DFT results

r²SCAN+rVV10 predicts that Lu(NH3)Cl3 (P-1, no. 2) has a ΔHf of -1.6 eV/atom. DFT (PBEsol) predicts that Hf3Co2Ge3 (Cmcm, no. 63) has an average volume per atom of 16 A^3/atom. r²SCAN+rVV10 gives La4RhSe3 (Cmmm, no. 65) a reflectivity at 450 nm of 34 %, a reflectivity at 550 nm of 25 %, a reflectivity at 633 nm of 28 % and a reflectivity at 650 nm of 29 %. r2SCAN meta-GGA predicts that Sc3Cu2In (P4/mmm, no. 123) has a computed bandgap of 0.0 eV. r²SCAN+rVV10 predicts that CsRhP2S7 (C2, no. 5) has a hole effective mass at 4 degrees from the crystallographic a direction of 2.2 m₀, a hole eff. mass (4° from ab-plane normal) of 4.7 m₀ and a mh* (∥ b) of 6.9 m₀. r²SCAN+U and HSE06 predicts that Sr4V4O11 (Pm, no. 6) (remark: signs depend on the cell's orientation) has a piezoelectric modulus e31 of -0.78 C/m2, a piezoelectric modulus e32 of 0.10 C/m2, a piezoelectric modulus e33 of 0.02 C/m2 and a piezoelectric modulus e35 of -0.24 C/m2. r²SCAN+rVV10 gives TaNi4Al3 (P4/mmm, no. 123) an average volume per atom of 12 A^3/atom. r²SCAN+rVV10 shifted to the HSE06 gap gives Ba2SrSb2 (P-3m1) an ordinary refractive index at 589 nm of 3.34 and a RI at 589 nm (along c) of 3.36. HSE06 hybrid DFT gives LaNiZn4 (P-6m2, no. 187) a computed bandgap of 0.0 eV. r2SCAN meta-GGA gives Ga4As3N (P-43m, no. 215) a Ga 4s orbital occupancy per atom of 1.0, a barycentre of the filled part of the Ga 4s band referenced to the Fermi energy of -7.15 eV, a Ga 4p orbital occupancy per atom of 1.5, a barycentre of the filled part of the Ga 4p band referenced to the Fermi energy of -4.20 eV, an As 4s orbital occupancy per atom of 1.4 and a barycentre of the filled part of the As 4s band referenced to the Fermi energy of -10.92 eV. WC gives L10 FePt (P4/mmm) (at 8 GPa) an average volume per atom of 13 A^3/atom. In experiments on FePt (P4/mmm) at ambient pressure, the volume is 13.70 Å³/atom (diffraction). r²SCAN+rVV10 predicts that C10H14FeN4O12 (P-1) (at 4 GPa) has an average volume per atom of 8 A^3/atom. When C10H14FeN4O12 (P-1) at ambient pressure is measured, the volume is 9.23 Å³/atom (292 K, diffraction).